Calculated properties

compound  space group  case  theory  remark  result  experimental value
ZnAl₂O₄ spinel  -  O-site vacancy, under the most favorable growth conditions for the defect  r²SCAN with HSE06 band edges  further charges may be stable  formation energy with Fermi level in mid gap 2.36 eV  -
orthorhombic intermetallic VFeRhPt  Pmmm  -  DFT (r2SCAN)  -  log moment slope with log volume 1.14; hydrostatic bulk modulus 216 GPa  -
rutile GeO2  P42/mnm  Sb on Ge's site next to a vacancy of O  hybrid DFT (HSE06)  -  binding energy (positive if they attract) (Sb_Ge(+1) + v_O(+2) → Sb_Ge–v_O(+3)) -1.47 eV; binding energy (positive if they attract) (Sb_Ge(+1) + v_O(0) → Sb_Ge–v_O(+1)) 1.35 eV  -
monoclinic WO3  P21/c  -  SCAN  -  volume 13 Å³ per atom  volume 13.24 Å³/atom (diffraction)